First-principles data

| crystal | symmetry | case | lab value | method | remark | result |
|---|---|---|---|---|---|---|
| Ba3Zr2O6 | I4/mmm | neutral oxygen self-interstitial, periodic cell with 33 atoms | - | r²SCAN | doubtful: the average over energy may be far from the value at the Fermi level itself, and can even change the other way | density of states within about 0.4 eV of the Fermi level 0.148 states/eV per atom |
| Ta4WMo3 | C2/m | - | - | WC | - | density of states within about 0.4 eV of the Fermi level 0.773 states/eV per atom |
| Hf3TaS2Te5Se | Pm | - | - | HSE12s | - | density of states within about 0.4 eV of the Fermi level 0.301 states/eV per atom |
| Hf3TaS7Se | P3m1 | neutral sulfur vacancy (site 4 of 7), periodic cell with 36 atoms | - | HSE06+D3(BJ) | - | density of states within about 0.4 eV of the Fermi level 0.164 states/eV per atom |
| TiAlCo2 | P4/mmm | - | TiAlCo2 (Fm-3m): ordered moment = 0.35 μB (for Co) | MVS | - | density of states within about 0.4 eV of the Fermi level 0.401 states/eV per atom; spin polarisation near the Fermi level 53.26 %; largest spin moment on one atom 0.832 μB |
| Pt2CuAl | P4/mmm | indium on the copper site, 25% In doping | - | SCAN | - | density of states within about 0.4 eV of the Fermi level 0.225 states/eV per atom |
| HfTaFe4 | F-43m | - | - | mBEEF | - | density of states within about 0.4 eV of the Fermi level 0.732 states/eV per atom; spin polarisation near the Fermi level -20.43 %; largest spin moment on one atom 2.254 μB |
| CaPt3B | P-31m | neutral calcium self-interstitial, periodic cell with 30 atoms | - | r²SCAN+SOC | - | density of states within about 0.4 eV of the Fermi level 0.321 states/eV per atom |
| rock-salt VC | - | - | - | LDA | - | density of states within about 0.4 eV of the Fermi level 0.530 states/eV per atom |
| Ir2B3 | P63/mmc | neutral O interstitial, 70-atom cell | - | optB88-vdW | doubtful: the cells may differ in a second way, such as a distortion that only some of them made, so their differences needn't come from the stated change | density of states within about 0.4 eV of the Fermi level 0.203 states/eV per atom |
| TiRh3 | Pm-3m | Ag substituting for Rh, 1 in 24 | - | r²SCAN-L | - | density of states within about 0.4 eV of the Fermi level 0.871 states/eV per atom |
| BaMgAl2Si | Imm2 | neutral magnesium antisite on the aluminum site (4-fold site), periodic cell with 25 atoms | - | r²SCAN+D3(BJ)-ATM | - | density of states within about 0.4 eV of the Fermi level 0.263 states/eV per atom |
| La2ZnSi | P21/m | neutral zinc antisite on the lanthanum site (next to 4 Si and 3 Zn), periodic cell with 32 atoms | - | HISS | - | density of states within about 0.4 eV of the Fermi level 0.648 states/eV per atom |
| Sr3PtPd8 | C2/m | neutral strontium vacancy (16-fold site), periodic cell with 36 atoms | - | r²SCAN | - | density of states within about 0.4 eV of the Fermi level 0.638 states/eV per atom |
| La3HfSc2Ga6 | Cmmm | - | - | PBEsol | doubtful: it relaxed to a cell whose proportions differ from the given one's by over 8% | density of states within about 0.4 eV of the Fermi level 0.644 states/eV per atom; highest zone-centre vibration of the computed cell 232.0 cm⁻¹; energy of mixing from LaScGa2 and LaHfGa2 in the P4/mmm structure -2.471 meV/atom |
| Sc2IrCu | P4/mmm | neutral iridium vacancy, periodic cell with 32 atoms | - | r²SCAN+rVV10 | - | density of states within about 0.4 eV of the Fermi level 0.593 states/eV per atom |
| Co7NiB8 | Pm | neutral Co vacancy (site 6 of 7), 32-atom cell | - | r²SCAN | - | density of states within about 0.4 eV of the Fermi level 0.352 states/eV per atom |
| Co3RuAl2 | P4mm | - | - | r²SCAN | - | density of states within about 0.4 eV of the Fermi level 0.633 states/eV per atom; spin polarisation near the Fermi level -41.14 %; highest zone-centre vibration of the computed cell 363.3 cm⁻¹; largest spin moment on one atom 1.740 μB |
| Ba3PtPd4Au4 | P2 | superlattice, 2/2 stacking | - | HSE06 | - | density of states within about 0.4 eV of the Fermi level 0.242 states/eV per atom |
| WSi7GeC7 | Cm | distant pair | - | r²SCAN+SOC | - | density of states within about 0.4 eV of the Fermi level 0.185 states/eV per atom |
| MnGa4 | Im-3m | - | ordered moment = 0.8 μB (cubic PtHg4 type, for Mn, 1.5 K, neutron powder diffraction) | PBEsol | - | density of states within about 0.4 eV of the Fermi level 0.415 states/eV per atom; largest spin moment on one atom 1.027 μB |
| YZr3Al8 | R3m | - | - | HSE06 | - | density of states within about 0.4 eV of the Fermi level 0.303 states/eV per atom |
| Cr3FeCo4 | I4/mmm | (001) biaxial strain, ε = -1.5% | - | r²SCAN | doubtful | density of states within about 0.4 eV of the Fermi level 0.898 states/eV per atom; largest spin moment on one atom 2.567 μB |
| AuAg5In2 | Pbam | neutral indium vacancy, periodic cell with 32 atoms | - | HSE06 | - | density of states within about 0.4 eV of the Fermi level 0.245 states/eV per atom |